Computed values

formula & symmetry & system & functional & remark & result & observed \\
\hline
La2Ta3O8S2 & Pnnm & - & r2SCAN meta-GGA & - & 5d orbital population per La atom (occupied states) 1.1; mean energy of the filled lanthanum 5d states measured from the valence band edge -5.19 eV; 4f orbital population per La atom (occupied states) 0.2; mean energy of the filled lanthanum 4f states measured from the valence band edge -4.38 eV; 5d orbital population per Ta atom (occupied states) 2.5; mean energy of the filled tantalum 5d states measured from the valence band edge -5.72 eV & - \\
BaLi$_{4}$Bi$_{2}$ & R$\bar{3}$m & - & DFT (PBEsol) & - & calculated band-gap energy 0.34 eV & - \\
KLi$_{6}$RhO$_{6}$ & R$\bar{3}$m & - & r2SCAN meta-GGA & - & nearest-neighbour Li–O distance 1.91 Å; nearest-neighbour Rh–O distance 1.99 Å; nearest-neighbour K–Li distance 2.94 Å & - \\
cubic CsMnF3 & Pm-3m & at 300 K & r2SCAN+U & - & median free path ℓ of the phonons that carry heat 10 nm; κ-weighted median phonon speed 2.3 km/s; median relaxation time of heat-carrying phonons 4.8 ps & - \\
MgGaAl & P$\bar{6}$m2 & - & r2SCAN meta-GGA & - & dip position in the reflection spectrum 420 nm; reflectivity at the dip 71 % & - \\
Au$_{3}$ScO$_{6}$ & P$\bar{1}$ & - & r2SCAN shifted to the HSE06 gap & - & long-wavelength index of refraction 2.39; optical dielectric constant 5.73; index of refraction at 589 nm 2.52; Δn (long-wavelength limit) 0.515; birefringence at 589 nm 0.594; lowest photon energy with direct absorption coefficient α$_{dir}$ ≥ 1 μm⁻¹ 2.76 eV & - \\
FeIr$_{6}$Cu & P4/mmm & -3.6% uniaxial strain along [110] & r2SCAN meta-GGA & - & cell volume per atom 13.6 Å³/atom & - \\
V3Rh & Pm-3n & - & r2SCAN meta-GGA & - & cell volume per atom 13.4 Å³/atom & volume = 13.54 Å³/atom (diffraction) \\
junction between InAs$_{0.0625}$P$_{0.9375}$ and In$_{0.5}$Al$_{0.4375}$Ga$_{0.0625}$As, strained to InP (001) & - & - & HSE06 + spin-orbit coupling & - & conduction-band edge of the second layer above that of the first layer 0.158 eV; valence-band edge of the first layer above that of the second layer -0.165 eV; calculated bandgap of the first layer 1.309 eV; calculated bandgap of the second layer 1.303 eV & - \\
LiBa$_{2}$Fe$_{2}$N$_{3}$ & C2/c & at 600 K & r2SCAN meta-GGA & - & median free path ℓ of the phonons that carry heat 13 nm; κ-weighted median phonon speed 2.3 km/s; median relaxation time of heat-carrying phonons 5.4 ps & - \\
Cd$_{3}$Se$_{2}$S & Cc & Se on the Cd site, site 4a at 0.0 0.24 0.51 & r2SCAN+rVV10 with HSE06 band edges & further charges may be stable & zero-phonon line (ZPL) for electron capture at q = +1 1.10 eV; relaxation energy for electron capture in charge state +1 0.50 eV; average phonon energy for electron capture in charge state +1 19 meV; classical activation energy for non-radiative electron capture by a centre of charge +1 0.18 eV; free-to-bound emission peak (radiative electron capture, initial q = +1) 0.60 eV; luminescence band width at 300 K for capture of an electron by the defect with charge +1 0.39 eV & - \\
Np$_{2}$Pd$_{2}$In & P4/mbm & - & r2SCAN meta-GGA & - & magnitude of C$_{Q}$(In) 112 MHz; position of the highest-frequency peak in the indium NQR spectrum 18.5 MHz & - \\